DFT results

La2RhIrB2N2 (P-4m2) by r2SCAN meta-GGA -> DOS at EF 0.19 per eV per atom
Bi5Rh2O12 (C2/m) by r2SCAN meta-GGA -> Vzz at the Rh nucleus -5.12 ×10²¹ V/m², quadrupole asymmetry parameter for rhodium 0.58
MgTeO4 (P2/c) by r2SCAN meta-GGA -> max. polar LO freq. 852 cm⁻¹
R-3m TlSbTe2(11-20) on P63/mmc MoTe2(0001) by r2SCAN+rVV10 with HSE06 band edges -> valence band offset ΔEv (positive if lower in MoTe2) 0.535 eV, conduction band offset ΔEc (positive if lower in MoTe2) -0.563 eV
BaScO3 (Pm-3m) by HSE06 hybrid DFT -> max. abs. magnetic moment per O atom (within atomic spheres) 0.35 Bohr magnetons
NiRhSe4 (P2/m) by r2SCAN+rVV10 -> formation energy -0.41 eV atom⁻¹
CaYAl3O7 (Cmm2) by r2SCAN + SOC -> r2SCAN band gap with spin-orbit coupling 4.94 eV
YbMg2Bi2 (P-3m1), free holes by r2SCAN + SOC (remark: The undoped crystal's own electrons and holes change the coefficient by 10 μV/K or more up to 10²¹ per cm³ at 300 K, up to 10²¹ at 600 K and up to 10²¹ at 900 K, and the second set's often at heavier doping and lower temperature too. Those values, of which some even have their sign reversed, hang on the overlap, and on giving electrons and holes the same relaxation time. r2SCAN can close a real gap; The holes are so heavy that they may hop rather than move in bands, which the calculation assumes) -> Seebeck coefficient S at T = 600 K and doping concentration 1e+18 cm⁻³ -86 μV/K, Seebeck coefficient S at T = 600 K and doping concentration 1e+19 cm⁻³ -86 μV/K, Seebeck coefficient S at T = 600 K and doping concentration 1e+20 cm⁻³ -88 μV/K, Seebeck coefficient S at T = 600 K and doping concentration 1e+21 cm⁻³ -100 μV/K
AgC2S2O6F6 (P-1) by r2SCAN+rVV10 -> energy above hull (E_hull) 174 meV atom⁻¹, cohesion energy 4.16 eV atom⁻¹, mass density 3.02 g/cm^3
monoclinic ZrO2, Y-H pair (Y_Zr–H_i) by PBE0 -> (+1/0) donor level above the valence band 0.72 eV, (0/−2) transition level above the valence band 4.61 eV
Tl2AcOs3O12 (R-3m) by r2SCAN meta-GGA -> shortest Os–O bond length 1.78 Å, shortest Tl–O bond length 2.68 Å, shortest Ac–O bond length 2.70 Å
Y3GaO6 (Cmc21) by Boltzmann equation in the hybrid HSE06 -> off-diagonal share of the lattice thermal conductivity at room temperature in an HSE06 BTE calculation 9.60 %, max/min LTC anisotropy at room temperature (DFT-HSE06 + BTE) 1.78, HSE06-BTE phonon thermal conductivity at room temperature, minimised over all directions 3.50 W/mK, mean relative phonon linewidth at room temperature (HSE06) 2.0 %, average lattice thermal conductivity at room temperature (HSE06) 4.79 W/mK
La2SeF4 (R-3m) by HSE06 hybrid DFT -> calculated bandgap 4.26 eV
BiCrGeO5 (Fmm2) by r2SCAN+U+rVV10 -> largest local moment 2.11 Bohr magnetons, volume magnetization μ0M 0.00 T, energy by which FM order is favored over the best competing order -24 meV per magnetic atom
Nb2MoCo (Fm-3m) by HSE06 hybrid DFT (remark: doubtful: it includes the strain energy of another functional's geometry) -> formation energy -0.12 eV atom⁻¹
V2W6Mo (P-3m1) by r2SCAN meta-GGA -> imaginary dielectric function ε2 (interband only) at 0.5 eV 33, imaginary dielectric function ε2 (interband only) at 0.75 eV 35, imaginary dielectric function ε2 (interband only) at 1 eV 39, imaginary dielectric function ε2 (interband only) at 1.25 eV 36, imaginary dielectric function ε2 (interband only) at 1.5 eV 32, imaginary dielectric function ε2 (interband only) at 2 eV 24
TlPm(SeO3)2 (C2/c) by r2SCAN shifted to the HSE06 gap (remark: 4f levels left out) -> direct-transition absorption onset at α = 1 × 10⁴ cm⁻¹ 4.86 eV, calculated energy difference ΔE (absorption onset minus band gap) 0.05 eV, direct-transition absorption onset at α = 10 × 10⁴ cm⁻¹ 5.24 eV, direct absorption coefficient at 589 nm 0.00 per μm, ideal solar cell efficiency for a 0.5 μm thick absorber with direct absorption only 0.0 %
Ba4MgSi2N6 (Fddd), vacancy on the Mg sublattice (V_Mg) by r2SCAN with HSE06 band edges -> number of unpaired electrons in the +3 charge state 1, number of unpaired electrons in the 0 charge state 2, number of unpaired electrons in the -1 charge state 1, number of unpaired electrons in the -2 charge state 0.00
ScV2O6 (Cm) by r2SCAN+U -> net spin moment 0.00 μB per atom
TaAuZn2 (Fm-3m) by HSE06 hybrid DFT -> V/N 15.7 Å3/atom
TlBr2 (Pnna) by r2SCAN+rVV10 and r2SCAN -> wavenumber of the most intense infrared band 182 cm⁻¹, integrated IR intensity (strongest peak) 47.8 km/mol, IR intensity summed over all modes 230 km/mol, max. polar LO freq. 207 cm⁻¹
Y6Fe (Pnma) by r2SCAN meta-GGA -> Y 4d PDOS at EF (states/eV/Y atom) 0.73, Fe 3d PDOS at EF (states/eV/Fe atom) 0.24
Sc2O3 (R-3c) by r2SCAN meta-GGA -> B/G 2.12, vl 8.87 km/s, transverse elastic wave velocity vt 4.77 km/s, average acoustic velocity 5.32 km/s, ΘD 699 K, minimum lattice contribution to the thermal conductivity 2.0 W/mK; vs experiment: Sc2O3 (Ia-3): longitudinal speed of sound = 8.803 km/s (polycrystal, 99.8% dense, ultrasonic pulse-echo), transverse speed of sound = 4.801 km/s (polycrystal, 99.8% dense, ultrasonic pulse-echo)
Mn2TiCrTe6 (R3), neutral Te vacancy (site 2 of 2), 30-atom cell by DFT (PBEsol) -> DOS near EF (about ±0.4 eV) 0.674 states/eV per atom, spin polarisation of the electronic states near the Fermi level 5.78 %, total spin moment per cell 7.509 Bohr magnetons, largest local magnetic moment (spin contribution) 3.597 Bohr magnetons